Reported measurements

## AcBr3 (Y(OH)3 type, P63/m, Z = 2)
Experimental results
unit cell volume: 264 Å³

## Mg3B7ClO13 (Pca21, Z = 4, diffraction)
Experimental results
unit cell volume: 884 Å³

## CuC6ON2H6I (P21/c, Z = 4, 173 K, diffraction)
Experimental results
unit cell volume: 873 Å³

## CaSb2O6 (PbSb2O6 type, P-31m, Z = 1)
Experimental results
unit cell volume: 119 Å³

## C5S3N5Cl (P21/c, 56 atoms per cell, 293 K, diffraction)
Experimental results
unit cell volume: 930 Å³

## K2TiI6O18 (R-3, hexagonal axes, 81 atoms per cell, 296 K, diffraction)
Experimental results
unit cell volume: 1250 Å³

## Mg3Cd (DO19, P63/mmc, 8 atoms per cell)
Experimental results
unit cell volume: 175 Å³

## K6MnS4 (P63mc, Z = 2, diffraction)
Experimental results
unit cell volume: 645 Å³